DFT results

crystal & symmetry & system & experiment & method & atomic volume [Å3/atom] \\
\hline
barium zincate & Pna2_1 & - & BaZnO2 (P3121): volume 17.00 Å³/atom (diffraction) & DFT-r2SCAN & 17.1 \\
C3H3BrN2O3 & P2_1/m & under 6 GPa & - & HSE06+D3 & 9.5 \\
TiHfPb2O6 & R3m & ISPIN = 1 & - & DFT-r2SCAN & 13.3 \\
Sr2Th4H13 & Pmm2 & - & - & DFT-r2SCAN & 13.4 \\